SrMnTc2O6 (strontium manganese technetium oxide) (P4_2/nmc, no. 137) | r2SCAN+U | theoretical density 6.22 g/cc | formation energy ΔEcp relative to the most competing phases 14 meV/atom
ordered In0.5Ga0.5S, atomically thin sheet, bilayer, 180° twist, S above a hollow site | MACE-MPA-0+D3(BJ) (machine-learned potential) | binding energy per unit area between the two layers 0.339 J/m2
CsZnF3 (Pm-3m), compare: structure | PBEsol | PBEsol equilibrium volume 14.84 Å3/atom | E_f (PBEsol) -2.495 eV per atom
Y-Mn-Au compound YMn4Au3 (P4/nmm, no. 129) | r2SCAN | magnetization M 0.0 μB/atom
corundum-type Ti2O3 (R-3c, no. 167) | PBEsol+DMFT at 600 K, paramagnetic | DMFT mass renormalization 1.4 | DMFT electronic specific heat coefficient per formula unit 7.1 mJ/(mol K²) | max. local √⟨m_z²⟩ (DMFT) 1.33 μB | largest dynamically screened local magnetic moment along a single axis in the paramagnetic phase (DMFT) 0.2 μB | DMFT-calculated electronic gap of the paramagnet 0.0 eV; vs measured: band gap 0.2 eV (corundum, optical conductivity)
Na8ZrO6 (R-3) | a learned potential, on a structure that the potential relaxed and DFT didn't | mean atomic volume of the structure optimised with a machine-learned potential and not with DFT 12.72 Å3/atom | energy of formation ΔEf from a machine-learned interatomic potential at the geometry optimized with that potential rather than DFT -1.940 eV per atom | ML-potential decomposition energy (negative if stable, structure relaxed by the potential and not by DFT) 57 meV/atom
CdTe doped with antimony (10^20.2 atoms/cm³) and chlorine (10^17 atoms/cm³) and grown in 10^0 bar of hydrogen at 400 °C and anion share 0.3 | VASP (PBEsol) (remark: in holes, at the solubility limit) | common logarithm of the doping limit per cubic centimetre 15.27
Cs2BaF4 (cesium barium fluoride) (I-42d, no. 122) | r2SCAN | electronic dielectric constant 2.45 | lowest optical phonon frequency 43 1/cm | highest vibrational frequency 302 1/cm